Simulation summary

Y4H5 (space group P-42m); PBEsol, quasi-harmonic to first order; average linear thermal expansion coefficient from 300 to 1000 K calculated with PBEsol 11.1 ppm/K; PBEsol coefficient of linear thermal expansion (CLTE) at 300 K, averaged over the three axes 6.9 ppm/K; average Grüneisen parameter at 300 K (PBEsol) 0.90
LiBiO2 (space group C2/c, no. 15); DFT-HSE06; computed Eg (direct) 3.42 eV
lithium strontium orthosilicate (space group I-42m, no. 121); DFT-r2SCAN; compression modulus 99 GPa
Li7BiO6 (space group R3m, no. 160); DFT-r2SCAN; optical dielectric constant calculated with r2SCAN 3.25
CdFeBr4 (space group R-3m, no. 166); r²SCAN+rVV10; formation energy -0.86 eV per atom
ordered Hg0.5Zn0.5S (space group I-42d, no. 122); DFT-r2SCAN; magnetic moment 0.00 μB/atom
ScMo3C4 (space group P-3m1, no. 164); DFT-PBE; crystallographic density Dx 7.38 g/cm3; energy relative to competing phases 95 meV/atom; E_coh 6.96 eV per atom; D(EF) 0.41 per eV per atom
SeIBr2 (space group Imm2, no. 44); r²SCAN+rVV10; lowest principal plasma energy 0.22 eV; flat-surface absorptance averaged over the solar spectrum 48 %; negative of the ratio of the real to the imaginary part of the permittivity at 633 nm 0.00; R(633 nm) 55 %; daylight transmittance at a film thickness of 10 nm 32 %; ΔR between polarizations at 633 nm 69 points
NaFeO3 (space group Pm-3m); r²SCAN+U; site magnetic moment (max.) 3.17 μB; μ0M 1.01 T; absolute value of the spin polarization at EF 50 %; energy of the lowest non-ferromagnetic order relative to the ferromagnetic state 114 meV per magnetic atom
strontium titanate (space group P4mm, no. 99), lattice parameters set to BaTiO3 values; DFT-PBEsol; mean electronic dielectric constant ε∞ 5.808; orientationally averaged refractive index in the long-wavelength limit 2.410 [expt.: unstrained SrTiO3 (Pm-3m): refractive index = 2.49 (average index, visible); unstrained SrTiO3 (cubic perovskite, Pm-3m): electronic permittivity = 5.1 (single crystal, ellipsometry)]
CsCoO2 (space group P2_1, no. 4); r²SCAN+U; site magnetic moment (max.) 2.69 μB; μ0M 0.00 T; energy of the lowest non-ferromagnetic order relative to the ferromagnetic state -264 meV per magnetic atom [expt.: CsCoO2 (Cmce): ordered moment = 2.628 μB (for Co, 300 K, neutron powder diffraction)]
InBAs2 (space group R3m, no. 160); LAK; N(E) within ~0.2 eV of EF 0.043 states/eV per atom
TiMoN2 (space group P-6m2, no. 187); DFT-PBEsol; lowest Γ-point phonon frequency excluding acoustic modes (imaginary reported as negative) 246.8 cm⁻¹
rocksalt hafnium carbide, +4.5% shear, axes [001] and [110]; PET-MAD-S 1.6 (machine-learned potential); lowest Γ-point phonon frequency excluding acoustic modes (imaginary reported as negative) 404.3 cm⁻¹
LiTi2Cl6 (space group C2, no. 5); r²SCAN+U+rVV10; cell volume per atom 21.9 Å³/atom
RbAuI2 (space group P2/m, no. 10); DFT-HSE06; computed band gap 3.51 eV